Simulation summary

formula	symmetry	case	method	remark	result	lab value
SrCaAuSb	F4̄3m, No. 216	-	DFT-HSE06	without LO-TO splitting	top zone-centre optical mode 149 cm⁻¹	-
sodium metavanadate	Cc, No. 9	(111) facet	r2SCAN+rVV10	-	surface energy σ 0.7 J m⁻²	-
Ca₂NiAl₄Ge₂	I4/mmm, No. 139	-	DFT-r2SCAN	-	average Bader charge of Ca 1.32 e; average Bader charge of Ni -4.06 e; average Bader charge of Al 1.55 e; average Bader charge of Ge -2.38 e	-
cubic Cu₃Au (100)/cubic BaO (100)	-	-	r2SCAN+rVV10	this method failed a lab check: work of separation	W_sep 0.97 J m⁻²	-
Bi2O3	P-421c	-	DFT-r2SCAN	-	average Bader charge of Bi 1.88 e; average Bader charge of O -1.25 e	-
BaPd₂Au	R3̄m, No. 166	(101̄0) facet, 8.0 Å film	MACE-MPA-0 (machine-learned potential)	-	surface energy σ 0.8 J m⁻²	-
YPt₄Ge	Pmma, No. 51	(001) facet, 13.7 Å film	DFT-PBEsol	-	surface energy σ 1.0 J m⁻²	-
Ba₂Ag₃Zn₂	Cmcm, No. 63	-	DFT-r2SCAN	-	unscreened plasma frequency 3.14 eV; rms band velocity at the Fermi level 4.20 ×10⁵ m/s; ρ0 × λ 23.3 ×10⁻¹⁶ Ω m²; smallest intraband plasma frequency 2.56 eV; maximum plasma frequency 3.47 eV; electrical resistivity times electron mean free path (ρ·λ) for transport along the best axis 19.6 ×10⁻¹⁶ Ω m²	-
Ba2FeScO5	P21/m	at 600 K	r2SCAN+U	-	upper cut-off frequency enclosing 50% of the integrated spectral thermal conductivity κ(ω) for 100 nm grains 60 cm⁻¹; upper cut-off frequency enclosing 90% of the integrated spectral thermal conductivity κ(ω) for 100 nm grains 326 cm⁻¹	-
Ga₈N₅P₃	P3m1, No. 156	-	PET-OMat-S (machine-learned potential)	without LO-TO splitting	top zone-centre optical mode 630 cm⁻¹	-
Ti₆AgBi₂	P6̄2m, No. 189	-	DFT-r2SCAN	-	Vzz(Ag) 4.97 ×10²¹ V/m²; quadrupole asymmetry parameter for silver 0.06; Vzz(Bi) 17.0 ×10²¹ V/m²; quadrupole asymmetry parameter for bismuth 0.01; Bi quadrupolar coupling magnitude 173 MHz; highest nuclear quadrupole resonance frequency of bismuth 28.9 MHz	-
Ag₂₅Bi₃O₁₈	P3̄, No. 147	fluorine replacing oxygen (F_O), site 6g at 0.16 0.46 0.06, in equilibrium with the phases into which the crystal would decompose	r2SCAN with HSE06 band edges	further charges may be stable	defect formation energy E^f for a mid-gap Fermi level 0.26 eV	-
C8H8NO9Pr	P-1	(1-10) surface, ending in half a plane of H over C, H, HO, 2 H, CO, C and CHO3	r2SCAN+rVV10	-	surface energy σ 0.6 J m⁻²	-
Ti3Co2In3	P-62m	-	DFT-r2SCAN	-	net spin moment 0.0 Bohr magnetons per atom	-
NiAs-type SnCu	-	-	DFT-r2SCAN	-	mean atomic volume 19 Å^3/atom	volume = 19.33 Å³/atom (diffraction)
Er₄Sb₃	I4̄3d, No. 220	-	DFT-r2SCAN	-	phonon cutoff energy 20 meV	-